DFT results

| compound | symmetry | case | experiment | method | remark | result |
|---|---|---|---|---|---|---|
| NiPdF2 | R-3m | - | - | r2SCAN+U+rVV10 | - | R(450 nm) 33 %; R(550 nm) 42 %; R(633 nm) 47 %; R(650 nm) 48 % |
| zirconium telluride (ZrTe4) | P4/mcc | - | - | DFT-r2SCAN | - | Drude plasma frequency in the a direction 1.8 eV; plasma energy along the c axis 1.4 eV |
| Ta-Mn-Al compound Ta4Mn5Al | P4/mmm | - | - | DFT-r2SCAN | metallic, and in good metals electrons carry most of the heat | K/G 1.79; vl 5.29 km/s; shear wave velocity 3.00 km/s; average sound velocity 3.33 km/s; TD 407 K; amorphous limit of the lattice thermal conductivity 1.1 W/(m K) |
| BaY2O4 | Fd-3m | - | - | DFT-HSE06 | - | calculated band gap 4.81 eV |
| Cu-Ag compound CuAg8 | I4/mmm | - | - | DFT-HSE06 | - | calculated band gap 0.00 eV |
| BN0.625P0.375 | P63/mmc | substitutionally disordered alloy | - | r2SCAN+rVV10 | The cell didn't keep the structure that is given, since its atoms moved up to 1.5 Å from their sites, the atoms of one kind of site moved 0.48 Å together and it was strained by 20%, so its values are those of a distorted form | mean atomic volume 13.5 Å³/atom |
| InGa3Te2S2 | P3m1 | at 6 GPa | - | DFT (LDA) | - | mean atomic volume 22.6 Å³/atom |
| HoSbTe3 | R-3m | - | - | r2SCAN+D4 | - | interlayer sliding barrier 1.80 meV/Å^2 |
| baddeleyite (ZrO2) | - | (V_O + V_Zr) complex | - | PBE0 | the host may rearrange around v_O–v_Zr(+1); the host may rearrange around v_Zr(-1); v_Zr can rearrange into a lower defect | pair binding energy ((V_O–V_Zr)[+] formed from V_O[2+] + V_Zr[-], positive if bound) 1.85 eV |
| Bi2GeS4 | R-3m | - | - | r2SCAN+rVV10 | - | density ρ 6.05 g/cc; energy relative to competing phases 68 meV atom⁻¹; atomization energy per atom 3.41 eV atom⁻¹ |
| film of cubic CdSe(100) on cubic CdS(100), fit 2 | - | - | - | r2SCAN+rVV10 with dielectric-dependent hybrid r2SCAN band edges | this method missed its lab check | conduction band step from CdS to CdSe -0.22 eV |
| Dy-Ni-Ga compound DyNiGa4 | Cmcm | - | - | DFT-r2SCAN | - | Vzz at the Ni nucleus -1.72 ×10²¹ V/m²; EFG asymmetry parameter η at the Ni site 0.30; size of the Ni NMR quadrupolar coupling CQ 6.75 MHz; position of the highest-frequency peak in the nickel NQR spectrum 3.42 MHz |
| thortveitite-type Zn2P2O7 | - | (11-1) face, outermost layer half a layer of O, subsurface half a layer of O and P | - | DFT-r2SCAN | - | position of filled surface states above the valence band edge 0.83 eV; energy separation of unfilled surface states below the conduction-band bottom 0.25 eV; azimuthally averaged tensile surface stress 2.2 N/m |
| Cd-Co-Al compound CdCo3Al2 | P4/mmm | - | - | DFT-r2SCAN | - | mean atomic volume 12.3 Å³/atom |
| barium iridium tin antimonide (Ba2Ir4Sn3Sb) | P-4m2 | - | - | DFT-r2SCAN | - | size of the Sb NMR quadrupolar coupling CQ 172 MHz; position of the highest-frequency peak in the antimony NQR spectrum 51.5 MHz |
| ordered Mg0.75Cd0.25Te | P-4m2 | Co_Mg, site 2f at 0.5 0.5 0.25 | - | r2SCAN+rVV10 with HSE06 band edges | - | zero-phonon line for hole capture in charge state -1 2.07 eV; relaxation energy for hole capture in charge state -1 0.19 eV; average vibrational quantum for hole capture by a center of charge -1 22 meV; lower-bound estimate of the Huang–Rhys parameter S for hole trapping in charge state -1 8.7; classical barrier for nonradiative hole capture in charge state -1 4.64 eV; Eem (radiative h⁺ capture, initial charge -1) 1.88 eV |
| Ce2(CN2)N2 | P-3m1 | at 300 K | - | DFT-r2SCAN | - | 100 × F_cubic/F_harmonic at classical thermal displacements 15; tunnelling contribution as a percentage of thermal conductivity 2 |
| ordered CaSe0.5S0.5 | P4/nmm | - | - | DFT-r2SCAN | - | convex hull distance ΔE_hull 11 meV atom⁻¹; atomization energy per atom 4.79 eV atom⁻¹; density ρ 3.22 g/cc |
| rubidium selenide (Rb2Se3) | Cmc21 | at 300 K | - | r2SCAN+rVV10 | - | phonon frequency below which 50% of the heat is carried for a grain size of 100 nm 31 cm^-1; phonon frequency below which 90% of the heat is carried for a grain size of 100 nm 69 cm^-1 |
| P-3m1 Pd3P2S8(0001) on I4/mmm Sr4As2O(001) | - | - | - | r2SCAN+rVV10 | - | work of separation W_sep 0.270 J/m^2; shortest distance across the interface 3.05 angstrom; dipole-induced potential shift at the interface 1.54 eV |
| SOCl2 | P21/c | at 4 GPa | - | r2SCAN+D3(BJ) | doubtful | electron effective mass 1.39 m0 |
| Sr-Zn-In compound Sr2ZnIn3 | Pmm2 | - | - | DFT-r2SCAN | - | volume-normalised absorption cross-section of a small spherical particle in water over 400–700 nm 27 μm²/μm³; volume-normalised absorption cross-section of a small spherical particle in water over 700–1350 nm 3.6 μm²/μm³ |
| Y-In-Sn compound Y5InSn2 | I4/mcm | - | - | DFT-r2SCAN | - | Vzz at the In nucleus -0.79 ×10²¹ V/m²; EFG asymmetry parameter η at the In site 0.00; size of the In NMR quadrupolar coupling CQ 14.8 MHz; position of the highest-frequency peak in the indium NQR spectrum 2.47 MHz; Vzz at the Sn nucleus 9.43 ×10²¹ V/m²; EFG asymmetry parameter η at the Sn site 0.69 |
| titanium tin carbide (Ti4SnC3) | P63/mmc | - | - | DFT-r2SCAN | - | n(Ti 3d) per atom summed over filled states 2.8; occupied Ti 3d band center relative to the Fermi level -3.01 eV; n(Sn 5s) per atom summed over filled states 1.4; occupied Sn 5s band center relative to the Fermi level -7.85 eV; n(Sn 5p) per atom summed over filled states 2.9; n(C 2p) per atom summed over filled states 3.4 |
| V-Rh compound VRh2 | I4/mmm | - | - | DFT-PBEsol | - | lowest optical phonon frequency at Γ (imaginary shown as negative) 112.2 cm^-1 |
| Ti-V-Ru compound Ti4VRu5 | P4/mmm | - | - | DFT-r2SCAN | metallic, and in good metals electrons carry most of the heat | K/G 2.02; vl 6.65 km/s; shear wave velocity 3.63 km/s; average sound velocity 4.05 km/s; TD 498 K; amorphous limit of the lattice thermal conductivity 1.3 W/(m K) |
| CdZn3Se3Te | Pmm2 | +2.4% uniaxial strain along [010] | - | DFT-HSE06 | - | lowest optical phonon frequency at Γ (imaginary shown as negative) 48.15 cm^-1 |
| Sc2Au2Sn | P4/mbm | neutral Au vacancy, Au-rich | - | DFT-r2SCAN | Another defect let the crystal relax to a form that is 11 meV per atom lower, so the crystal is unstable at 0 K, and these numbers are for the undistorted form | formation energy of the unrelaxed defect 1.67 eV; change in net magnetisation 0.0 μB |
| lithium calcium chromium oxide (Li2CaCrO4) | I-42m | - | - | r2SCAN+U | - | electron effective mass mn* (density of states) 28 m0; Nc at 300 K 3.8e+21 cm^-3; energy offset of the next same-spin conduction band 0.00 eV; hole mass 7.0 m0; density-of-states mass md* for holes 8.9 m0; effective density of states in the valence band at 300 K 6.7e+20 cm^-3 |
| Y2ZnO4 | C2/m | Mg on Y's site, site 4i at 0.11 0 0.45 | - | r2SCAN with HSE06 band edges | - | unpaired electron number in the q = +1 state 0.00; unpaired electron number in the q = 0 state 1; unpaired electron number in the q = -1 state 0.00 |
| Ti3Ir2CuGaAl2 | Amm2 | - | - | DFT-r2SCAN | - | mean Bader basin volume V_Bader of Ti 9.9 Å3; mean Bader basin volume V_Bader of Ir 25.6 Å3; mean Bader basin volume V_Bader of Cu 20.4 Å3; mean Bader basin volume V_Bader of Ga 15.3 Å3; mean Bader basin volume V_Bader of Al 8.3 Å3 |
| AlB2-type TiB2 | P6/mmm | - | C33 440 GPa (single crystal), C44 260 GPa (single crystal, dynamic resonance), C66 299 GPa (single crystal, 300 K, rectangular parallelepiped resonance) | r2SCAN+D3 | - | elastic constant C33 478 GPa; elastic constant C44 278 GPa; elastic constant C66 314 GPa |